First-principles data

Crystal	Space group	Case	expt.	Method	Remark	Result
SrBi	C2/m	-	-	r²SCAN+rVV10	-	ħω_p (intraband, unscreened) 2.07 eV; smallest principal value of unscreened ħω_p 1.18 eV; lowest volume plasmon energy E_p 10.82 eV; solar absorptance of an opaque sample 64 %; visible light transmission (VLT) through a 10 nm film 32 %; spectral extent of optical hyperbolicity 0.09 eV
hexagonal ZrMnGe	P6̄2m	parallel spin configuration	-	LDA	-	spin polarization P close to the Fermi level -18.74 %
amorphous Sr₀.₆Hf₀.₄O₁.₄/4H-SiC	-	-	-	r²SCAN	a learned potential made the glass	mass density of the insulator 6.041 g/cm³; ion-clamped dielectric constant of the insulator 3.359
tetragonal Ba₂ZnGa₃Sn₄	P4̄m2	-	-	r²SCAN	-	product of resistivity and electron mean free path along the least favourable axis 142 ×10⁻¹⁶ Ω m²
monoclinic Fr₂ZrW₃O₁₂	C2	-	-	r²SCAN	-	formation energy -2.6 eV/atom
Mg14ZnCoO16	P4/mmm	at 300 K	-	r²SCAN+U	-	median heat-carrier MFP 190 nm; median group speed of heat-conducting phonon modes 5.8 km/s; median phonon scattering time for heat-carrying modes 36 ps
rhombohedral indium monotelluride	R3̄m	I-for-Te substitution (I_Te)	-	r²SCAN+rVV10 with HSE06 band edges	further charges may be stable	photoluminescence linewidth at 300 K for recombination of a valence-band hole with the defect in charge state -1 0.31 eV
monoclinic Ti₆Ir₅Ga	C2/m	-	-	r²SCAN	-	C11 344 GPa; C12 137 GPa; C13 159 GPa; C22 356 GPa; C23 154 GPa; C33 350 GPa
trigonal ZnMnF₆	P3̄1c	-	-	r²SCAN+U	-	m_h (∥ ab) 9.9 m0; c-axis hole effective mass 14 m0
tetragonal LaFeNiSi₂	I4̄m2	-	-	r²SCAN + SOC	-	orbital moment μ_L of Ni with magnetisation parallel to [1 1̄ 0] 0.003 μB; orbital moment μ_L of Ni with magnetisation parallel to [110] 0.003 μB
orthorhombic Ca₃MgTe₄	Cmmm	(010) surface plane	-	r²SCAN	-	surface energy γ 0.3 J/m^2
monoclinic Ge₃As₂P	C2/m	-	-	r²SCAN + SOC	The undoped crystal's own electrons and holes change the coefficient by 10 μV/K or more up to 10¹⁸ per cm³ at 600 K and up to 10¹⁹ at 900 K, and the second set's often at heavier doping and lower temperature too. Those values hang on the gap, and on giving electrons and holes the same relaxation time. r2SCAN usually makes a gap too narrow. HSE06 gives these bands a gap of 0.98 eV	Seebeck coefficient S of the undoped material at 900 K -40 μV/K
orthorhombic magnesium silicon nitride	-	-0.8% [001] uniaxial strain	MgSiN2 (Pna21): smallest direct gap 6.35 eV (film, optical transmittance)	DD-RSH-CAM	-	calculated minimum direct energy gap 6.920 eV
monoclinic KLiPbSe₂	C2/m	-	-	r²SCAN+rVV10 shifted to the HSE06 gap	-	static refractive index n(0) 2.39; high-frequency dielectric constant 5.70; index of refraction n for 589 nm light 2.65; birefringence in the long-wavelength limit 0.094; refractive-index anisotropy at 589 nm 0.167; direct absorption edge (α = 1 μm⁻¹) 2.27 eV
InGa3AlSb5	Cm	+3% uniaxial strain along [1-100]	-	GGA-PBEsol	-	strain-induced change in total energy 5.457 meV/atom; uniaxial normal stress (compression negative) 1.940 GPa
SrIn2Se4	Fddd	Li on Sr's site, site 16f at 0.12 0.37 0.12	-	r²SCAN+rVV10 with HSE06 band edges	further charges may be stable	zero-phonon line (ZPL) for electron capture at q = 0 2.03 eV; Franck–Condon shift for electron capture at charge 0 0.40 eV; average phonon energy ⟨ħω⟩ for electron trapping at a defect of charge 0 17 meV; Huang–Rhys factor S (lower bound, electron capture, q = 0) 22.8; classical energy barrier to non-radiative electron capture by the defect in charge state 0 1.68 eV; free-to-bound emission peak (radiative electron capture, initial q = 0) 1.63 eV
orthorhombic BaSrCa₂	Cmcm	-	-	r²SCAN	-	C11 24.3 GPa; C12 12.6 GPa; C13 3.2 GPa; C22 23.9 GPa; C23 4.5 GPa; C33 29.2 GPa
Sc4PtAg2In	R-3m	(0001) surface, ending in Ag over Sc	-	r²SCAN	-	electron work function 3.5 eV
hexagonal Zr₆FeAl₂	P6̄2m	(101̄0) surface plane	-	r²SCAN	-	surface energy γ 1.8 J/m^2
Cs2NaAl3F12	R-3m	-	-	HSE	-	calculated band-gap energy 9.4 eV
tetragonal BaPr₂CuO₅	P4/mbm	-	-	r²SCAN	-	non-4f contribution to the total magnetic moment 1 μB per formula unit; magnetisation excluding the 4f contribution 0.087 T
triclinic C₁₆H₁₂O	P1̄	-	-	r²SCAN+rVV10	-	electron effective mass 1.90 m0
triclinic In₄Si₃GeO₁₄	P1	-	-	HSE	-	calculated band-gap energy 4.4 eV
tetragonal Si₃Ge₂Sn	I4̄m2	-2.4% [001] uniaxial strain	-	PBEsol on HSE06 bands + SOC	-	directionally averaged hole mobility at 300 K 2288 cm2/V·s; μ_h along the stress axis at 300 K 2097 cm2/V·s; μ_p (⊥ stress, avg., 300 K) 2383 cm2/V·s